Simulation summary

Task: estimate the DFT (r2SCAN) result for Sr3Cu4 (Cmcm).
Answer: bulk modulus K 39 GPa

Q: What does r2SCAN+rVV10 give for tetragonal BiThTe (P4/nmm)?
A: The bulk modulus K is 73 GPa.

Q: What does PET-OMat-S (machine-learned potential) give for orthorhombic Cd2HgS2Te (Imm2)?
A: The bulk modulus K is 45 GPa.

Task: estimate the DFT (r2SCAN) result for triclinic CaSi4O9 (P-1).
Answer: bulk modulus K 41 GPa

Task: estimate the MACE-MPA-0 (machine-learned potential) result for rhombohedral PbB2SiO6 (R-3).
Answer: bulk modulus K 143 GPa

Task: estimate the DFT (r2SCAN) result for β-MoB.
Answer: bulk modulus K 324 GPa
As measured, MoB (I41/amd) has a bulk modulus of 311 GPa (powder, angle-dispersive X-ray diffraction in a diamond anvil cell).

Task: estimate the DFT (r2SCAN) result for CeV2Al20 (Fd-3m).
Answer: bulk modulus K 102 GPa

Task: estimate the r2SCAN+rVV10 result for orthorhombic BaPdP2O7 (Pnma).
Answer: bulk modulus K 76 GPa

Task: estimate the DFT (r2SCAN) result for tetragonal Ni2AgZn3 (P4/mmm).
Answer: bulk modulus K 138 GPa

Q: What does r2SCAN+U give for triclinic Na2V(SO4)F3 (P-1)?
A: The bulk modulus K is 53 GPa.

Task: estimate the DFT (r2SCAN) result for orthorhombic Sr2Fe(CN)2 (Ibam).
Answer: bulk modulus K 104 GPa

Task: estimate the DFT (r2SCAN) result for Ra2OsO6 (Fm-3m).
Answer: bulk modulus K 60 GPa

Task: estimate the r2SCAN+rVV10 result for C8H18N2NiP2S2 (P21/c).
Answer: bulk modulus K 10 GPa

Task: estimate the DFT (r2SCAN) result for monoclinic Ba2La2Ge4O13 (C2/c).
Answer: bulk modulus K 72 GPa

Task: estimate the r2SCAN+rVV10 result for tetragonal CsCaSb (P4/nmm).
Answer: bulk modulus K 20 GPa

Task: estimate the DFT-PBEsol result for orthorhombic PtSi2 (Pnnm).
Answer: bulk modulus K 166 GPa